| crystal | space group | system | functional | atomic volume [Å^3/atom] | lab value |
|---|---|---|---|---|---|
| SnGeO4 | Cmmm | - | PET-OMat-S (machine-learned potential) | 11.2 | - |
| YOsIrB2 | C2/c | - | r²SCAN | 14.6 | - |
| mercury uranium oxide Hg2UO4 | P2/m | - | r²SCAN+rVV10 | 17.0 | - |
| ZrBr (zirconium monobromide) | P-3m1 | - | r²SCAN+rVV10 | 24.6 | ZrBr (R-3m): volume 24.86 Å³/atom (diffraction) |
| GaAlNSb | P2221 | - | r²SCAN | 18.3 | - |
| RbMn2AsS | I4mm | - | r²SCAN+rVV10 | 23.3 | - |
| ZnAl | R-3m | - | r²SCAN | 15.1 | - |
| C15 ZrMo2 | Fd-3m | external pressure of 5 GPa | DFT-LDA | 17.1 | ZrMo2 (Fd-3m) at ambient pressure: volume 17.92 Å³/atom (diffraction) |
| calcium cadmium phosphide CaCd2P2 | P-3m1 | (0001) plane strained biaxially by +2.4% | PET-OMAD-S (machine-learned potential) | 22.3 | unstrained CaCd2P2 (P-3m1): volume 22.28 Å³/atom (diffraction) |
| PON (phosphorus oxynitride) | R32 | - | GGA-PBE | 14.8 | - |
| Zn2PBr | P3m1 | - | PBE+D3(BJ) | 23.4 | - |
| Ag-Ni-Sn compound AgNiSn2 | P-3m1 | - | r²SCAN | 19.8 | - |